First-principles data

When stannic selenide (SnSe2) [R-3m, #166] is calculated with vdW-DF-cx, the bulk modulus is 30 GPa. We ran LDA (VWN) on VCu3 [Pm-3m, #221] (with the lattice vectors of VIr3) and found that its density of states within about 0.2 eV of the Fermi level is 0.713 states/eV per atom, its mean Fermi velocity is 3.381 10⁵ m/s, its spin polarisation near the Fermi level is -5.46 % and its largest spin moment on one atom is 2.077 μB. When TmAgTe2 [R-3m, #166] is calculated with GGA-PBEsol, the density is 8.094 g/cm³, the mean distance to the nearest neighbour is 2.994 Å, the lattice constant a is 4.360 Å, the lattice constant c is 19.89 Å and the mean distance from the Ag site to its 6 nearest neighbours is 2.974 Å. When TmAgTe2 (trigonal, CuScS2 type, P3m1) is measured, the density is 7.93 g/cm³ (X-ray). We ran r²SCAN on CaLaIrCu [Amm2, #38] and found that its plasma frequency is 3.54 eV, its rms Fermi velocity is 4.59 ×10⁵ m/s, its resistivity times mean free path is 19.1 ×10⁻¹⁶ Ω m², its lowest plasma frequency is 2.51 eV, its highest plasma frequency is 4.68 eV and its resistivity times mean free path along best axis is 12.0 ×10⁻¹⁶ Ω m². We ran r²SCAN on strontium dioxide (SrO2) [C2/c, #15] and found that its electron effective mass is 0.98 electron masses. We ran r²SCAN on pyrochlore cadmium pyrotantalate (remark: no self-trapped carrier was found) and found that its electron self-trapping energy is 0.00 eV. When Ac4Co3FeO12 [P-1, #2] is calculated with r2SCAN+U, the electrons per atom (filled shells, Co 3d) is 7.0, the band centre from the valence band top (filled shells, Co 3d) is -3.37 eV, the electrons per atom (filled shells, Fe 3d) is 5.6, the band centre from the valence band top (filled shells, Fe 3d) is -6.33 eV, the electrons per atom (filled shells, Ac 6d) is 1.0 and the band centre from the valence band top (filled shells, Ac 6d) is -3.48 eV. We ran r²SCAN on Ca8NiAu2 [C2/m, #12] and found that its mean Bader basin volume (Ca) is 21.7 Å³, its mean Bader basin volume (Ni) is 66.7 Å³ and its mean Bader basin volume (Au) is 64.3 Å³. When YCuW2O8 [P2/c] is calculated with HSE, the volume is 12 Å³ per atom. In experiments on YCuW2O8 (P2/c), the volume is 12.21 Å³/atom (diffraction). When TeF4 [P212121] is calculated with r2SCAN+rVV10 and r2SCAN, the hole Frohlich coupling is 6.99 and the mean longitudinal polar phonon is 47 meV. When the (101) face of dineodymium tritelluride (Nd2Te3) [Pnma, #62] (outermost layer Te, subsurface Te and NdTe, from the bulk band edges) is calculated with HSE (remark: 4f levels left out), the surface electron affinity is 5.1 eV. When kesterite copper zinc tin sulphide (under 16 GPa) is calculated with r²SCAN, the volume is 17 Å³ per atom. Experiment gives Cu2ZnSnS4 (I-4) at ambient pressure a volume of 20.02 Å³/atom (293 K, diffraction). We ran r2SCAN+U on TlPuSn2Br8 [P-1] and found that its electrons per atom (filled shells, Sn 5s) is 1.9, its band centre from the valence band top (filled shells, Sn 5s) is -5.05 eV, its electrons per atom (filled shells, Sn 5p) is 1.4, its electrons per atom (filled shells, Br 4p) is 5.3 and its band centre from the valence band top (filled shells, Br 4p) is -2.12 eV. When Rb4TeSe [P4/mmm, #123] is calculated with r2SCAN+rVV10, the electrons per atom (filled shells, Se 4p) is 5.4 and the band centre from the valence band top (filled shells, Se 4p) is -0.28 eV. We ran LAK on KCuBi2O2Se2 [P-4m2, #115] and found that its formation energy is -0.7 eV per atom. We ran r2SCAN+U on MnAlO3 [P-1, #2] (T = 600 K) and found that its lattice thermal conductivity is 8.3 W/(m K), its isotopically pure lattice thermal conductivity is 8.3 W/(m K), its lattice thermal conductivity in 100 nm grains is 6.4 W/(m K), its lattice thermal diffusivity is 2.1 mm²/s, its isochoric heat capacity is 3.98 MJ/(m³ K) and its heat capacity weighted anharmonic linewidth percent of frequency is 2.5. When YCo2Ge2 [I4/mmm, #139] (+3% biaxial strain parallel to (001)) is calculated with BEEF-vdW (remark: without LO-TO splitting), the highest zone-center phonon is 271 cm⁻¹. We ran r²SCAN on NpIn3 [Pm-3m, #221] and found that its mean Bader charge (Np) is 1.10 e and its mean Bader charge (In) is -0.37 e. We ran r2SCAN+rVV10 on NaSrYCl6 [P-31c, #163] and found that its field gradient Vzz (Na) is 0.191 ×10²¹ V/m², its field gradient's asymmetry (Na) is 0.00, its quadrupole coupling size (Na) is 0.482 MHz, its highest NQR line (Na) is 0.241 MHz, its field gradient Vzz (Sr) is 2.97 ×10²¹ V/m² and its field gradient's asymmetry (Sr) is 0.00. We ran r2SCAN+rVV10 on C15H5NO9Ru3S [P-1, #2] and found that its formation energy is -0.4 eV per atom. When GaB2NSb2 [P3m1, #156] is calculated with GGA-PBEsol, the density of states within about 0.2 eV of the Fermi level is 0.087 states/eV per atom, the shear modulus (Hill average) is 67.85 GPa, the Young's modulus (Hill average) is 167.0 GPa, the elastic constant C11 is 204.0 GPa, the elastic constant C12 is 61.71 GPa and the elastic constant C13 is 38.48 GPa. When K2NaGaH6 [Fm-3m, #225] is calculated with GGA-PBEsol, the Poisson's ratio (Hill average) is 0.194, the longitudinal speed of sound in a polycrystal is 5.074 km/s, the transverse speed of sound in a polycrystal is 3.127 km/s and the elastic Debye temperature is 438.1 K. We ran HSE on a Pd_Si center in a-SiN1.333 (site average) (remark: this method missed its lab check in oxides; a learned potential made the glass; only 2 of 6 sites gave a value) and found that its vertical level above valence band (charge +1 to 0) is 1.53 eV and its vertical level below conduction band (charge +1 to 0) is 2.59 eV. When the 2D heterostructure PtSeTe/MoSTe is calculated with r2SCAN+rVV10, the binding energy is 15.7 meV/Å², the spacing is 3.93 Å and the interface dipole is 0.118 eV.